Values from experiment

formula, source, unit cell volume [Å³]
"C6H7O3N2Cl (P21/c, Z = 4, 150 K, diffraction)", experimental, 803.2
"Li3CeBi2 (P-3m1, 6 atoms per cell, single crystal, single-crystal X-ray diffraction)", experimental, 141.8
"Tl5Cu14Se10 (C2/m, Z = 2, 293 K, diffraction)", experimental, 1166
"LaInCu2 (Fm-3m, 16 atoms per cell, diffraction)", experimental, 322.3
"FeCl3 (R-3, hexagonal axes, Z = 6, diffraction)", experimental, 552.9
"BiOI (P4/nmm, 6 atoms per cell, powder XRD)", experimental, 146.6
"GeH10C6I4N2 (Pca21, 92 atoms per cell, 150 K, diffraction)", experimental, 1490
"Sc2Si2O7 (Fd-3m, Z = 8, powder, X-ray diffraction)", experimental, 801
"CuH4C5Br2N (P21/c, 52 atoms per cell, 298 K, diffraction)", experimental, 711.6
"CeBiS2O (P4/nmm, Z = 2, single crystal, 293 K, single-crystal X-ray diffraction)", experimental, 219.2
"SrCrSi4O10 (P4/ncc, Z = 4, diffraction)", experimental, 864
"Pr3ReO7 (Cmcm, 44 atoms per cell, diffraction)", experimental, 620